Q: What does r²SCAN+rVV10 give for the (13-3) surface of Mg2CdS3 (Cc)?
A: The surface energy is 0.71 J/m2.

Q: What does rVV10 give for rhombohedral tin diselenide (SnSe2) (No. 166)?
A: The volume is 27.6 Å³/atom.
As measured, SnSe2 (P-3m1) has a volume of 25.73 Å³/atom (diffraction).

Q: What does PBEsol give for CsPbInCl6 (P312) (-2.4% uniaxial strain along [11-20], other dimensions held)?
A: The lowest optical phonon at the zone centre (negative if imaginary) is -25.88 cm⁻¹.

Task: estimate the HSE06 result for Hg substituting for Zn (site 4 of 7) in MgZn7S5Te3 (Cm) (1 in 14).
Answer: calculated widest gap near the Fermi level 1.699 eV and calculated gap between filled and empty levels 1.699 eV

Task: estimate the PBEsol, harmonic result for hexagonal Pt2 Si3 (No. 194).
Answer: lowest optical phonon at Γ (negative if imaginary) by PBEsol -21 cm⁻¹, highest phonon at Γ without the LO shift by PBEsol 347 cm⁻¹, lowest phonon among the waves that double the cell (negative if imaginary) by PBEsol -23 cm⁻¹, most imaginary phonon (negative, or 0 if there is none) by PBEsol -23 cm⁻¹ and top of the phonon spectrum by PBEsol 406 cm⁻¹

Task: estimate the MACE-MPA-0 (machine-learned potential) result for Ca2Pd3Sb (R-3m).
Answer: shear modulus (Hill average) 31.06 GPa, Young's modulus (Hill average) 81.48 GPa, elastic constant C11 118.3 GPa, elastic constant C12 35.69 GPa, elastic constant C13 51.96 GPa and elastic constant C33 139.5 GPa

Q: What does r²SCAN+rVV10 give for monoclinic Se6 Ti2 W1 (No. 12)?
A: The volume is 21.9 Å³/atom.

Q: What does r²SCAN+D3(BJ) give for monoclinic C13H10N4O5 (No. 5) (+3% biaxial strain in the (010) plane) (remark: doubtful)?
A: The hole mass (harmonic mean over directions) is 5.167 m_e.

Q: What does PBEsol give for triclinic Bi2 Ca1 Mg3 N6 (No. 1)?
A: The mean electron mass is 0.17 m_e.

Q: What does r²SCAN+rVV10 with HSE06 band edges give for cubic Pt(111)/monoclinic Sc2Si2O7(110) (remark: this method failed a lab check: a barrier's change between two metals on one substrate)?
A: The electron barrier is 2.57 eV and the hole barrier is 3.82 eV.

Q: What does r2SCAN give for orthorhombic potassium difluoroiodate (KIO2F2) (No. 29)?
A: The nearest neighbours (I–O) is 1.79 Å, the nearest neighbours (I–F) is 2.01 Å and the nearest neighbours (K–F) is 2.65 Å.

Q: What does r2SCAN give for Mn3GeN (I4/mcm)?
A: The states at the Fermi level per eV per atom of its element (Mn 3d) is 0.50, the states at the Fermi level per eV per atom of its element (Ge 4s) is 0.017, the states at the Fermi level per eV per atom of its element (Ge 4p) is 0.20 and the states at the Fermi level per eV per atom of its element (N 2p) is 0.096.